## MgZr3N (Pmmm), at 8 GPa
r2SCAN results
lowest optical-branch frequency at the BZ center (negative for an imaginary mode): 137.8 cm^-1

## PbTiO3/SrZr0.5Sn0.5O3 on GdScO3(001)
a dielectric-dependent hybrid with spin–orbit coupling results
E_v(first layer) - E_v(second layer): 1.76 eV
computed bandgap of the first layer: 2.42 eV
computed bandgap of the second layer: 6.88 eV

## orthorhombic K2LiAlP2 (Ibam, #72)
r2SCAN results
r.m.s. amplitude of vibration of potassium parallel to the a axis at 298 K: 0.129 angstrom
K rms displacement from equilibrium along b, ⟨u_b²⟩^(1/2), at 298 K: 0.133 angstrom
root-mean-square displacement of potassium along the c axis at 298 K: 0.132 angstrom
r.m.s. amplitude of vibration of lithium parallel to the a axis at 298 K: 0.127 angstrom
Li rms displacement from equilibrium along b, ⟨u_b²⟩^(1/2), at 298 K: 0.134 angstrom
root-mean-square displacement of lithium along the c axis at 298 K: 0.130 angstrom

## hexagonal WP (P-6m2, #187)
PBEsol results
Θ_D (elastic): 474.1 K
measured: WP (Pnma): Debye temperature = 472 K (single crystal, calorimetric, low-temperature specific heat)